Pd5AuCu2 [I4/mmm, #139], neutral nitrogen interstitial defect (N_i), simulation box of 32 atoms | HISS | electronic density of states near the Fermi level (within about 0.4 eV): 0.486 states/eV per atom
Sn3Si5C8 [P3m1, #156], pressurized to 1 GPa | rev-vdW-DF2 | electronic density of states near the Fermi level (within about 0.4 eV): 0.187 states/eV per atom
Co4MnVS8 [R3m, #160] | DFT-PBEsol (remark: doubtful) | electronic density of states near the Fermi level (within about 0.4 eV): 0.733 states/eV per atom | spin polarisation near the Fermi level: 1.38 % | maximum local spin moment: 0.998 μB
CaCu4P2 [R-3m, #166] | DFT-PBEsol | electronic density of states near the Fermi level (within about 0.4 eV): 0.209 states/eV per atom
Ta6O [C2/m, #12], pressurized to 6 GPa | hybrid DFT (HSE06) | electronic density of states near the Fermi level (within about 0.4 eV): 0.415 states/eV per atom
Zr3SiN [Cmcm], Ge substituting for Si, 1 in 6 | DFT-PBEsol | electronic density of states near the Fermi level (within about 0.4 eV): 0.496 states/eV per atom
C54 titanium disilicide, cadmium-for-silicon substitution (CdSi), Cd doping level: 6.25% | hybrid DFT (HSE06) | electronic density of states near the Fermi level (within about 0.4 eV): 0.335 states/eV per atom
GeSi12C [R3m, #160], gallium-for-germanium substitution (GaGe), 1 of 4 replaced | r2SCAN+SOC | electronic density of states near the Fermi level (within about 0.4 eV): 0.076 states/eV per atom
Ta3MoSi2C6 [P3m1], B substituting for C (site 5 of 6), 1 in 24 | DFT (r2SCAN) | electronic density of states near the Fermi level (within about 0.4 eV): 0.363 states/eV per atom
Gd3ZrO [P-4m2, #115] | hybrid DFT (HSE06) (remark: doubtful: the cells may be in different spin or electronic states, so their differences needn't come from the stated change) | electronic density of states near the Fermi level (within about 0.4 eV): 0.674 states/eV per atom
spinel MgV2O4 [Fd-3m] | rev-vdW-DF2+U (remark: not the ground state) | electronic density of states near the Fermi level (within about 0.4 eV): 0.469 states/eV per atom | spin polarisation near the Fermi level: 100 % | maximum local spin moment: 1.893 μB [observed: ordered moment = 0.47 μB (for V, the component along c, at a low temperature, by neutron diffraction, on a single crystal)]
ZrPd6Ga [Cmmm], P4/mmm order | DFT (r2SCAN) | electronic density of states near the Fermi level (within about 0.4 eV): 0.381 states/eV per atom